First-principles data

compound & space group & system & experiment & method & remark & result \\
\hline
zinc(II) selenide & - & +2% isotropic strain within the (111) plane & unstrained ZnSe (F-43m): volume = 22.55 Å³/atom (diffraction) & PET-OMat-S+D3(BJ) (machine-learned potential) & - & volume per atom 23 A^3/atom \\
palladium uranium oxide PdUO$_4$ & #139 & - & - & r2SCAN+rVV10 & - & maximum magnetic moment on an individual atom 0.69 Bohr magnetons; magnetization 0.00 T; E(lowest non-FM order) − E(FM) -21 meV per magnetic atom \\
molybdenum iron nitride Mo$_3$Fe$_3$N & #227 & -3% [110] uniaxial strain & - & MACE-MPA-0 (machine-learned potential) & not the ground state & E$_{strain}$ 9.370 meV/atom; σ$_{uniaxial}$ (tensile > 0) -8.294 GPa \\
orthorhombic zinc silicon nitride & #33 & - & - & HSE06 & - & volume per atom 10 A^3/atom \\
zinc nickel oxide ZnNi$_3$O$_4$ & #166 & - & - & rigid-ion Morse (force field) & - & VRH shear modulus G 115.4 GPa; E$_{VRH}$ 288.6 GPa; Voigt-Reuss-Hill Poisson ratio ν$_{VRH}$ 0.250; polycrystalline P-wave velocity 7.074 km s⁻¹; speed of sound (shear waves, polycrystal) 4.083 km s⁻¹; θ$_D$^el 645.1 K \\
palladium(III) chloride & #71 & - & - & r2SCAN+rVV10 & - & E$_{form}$ -0.6 eV/atom \\
Pb2CaWO6 & Fm-3m & - & - & LDA & doubtful & electron band mass 0.29 m_0 \\
intermetallic Fe$_3$Rh$_2$Ga & #164 & - & - & r2SCAN+rVV10 & - & magnetic moment per atom 1.6 μ_B/atom \\
L12 ZrIr$_3$ & #221 & - & - & r2SCAN & - & EPC constant λ 0.320; electron MFP at 300 K 11.21 nm \\
Cs2GeI4Cl2 & I4/mmm & - & - & r2SCAN+rVV10 & - & magnetic moment per atom 0.0 μ_B/atom \\
cesium thallium gallium chloride Cs$_2$TlGaCl$_6$ & #225 & - & - & HSE06 & - & theoretical E$_g$ 3.2 eV \\
Bi$_2$In$_2$TeSe$_5$ & #160 & - & - & HSE06+D3 & - & theoretical E$_g$ 0.9 eV \\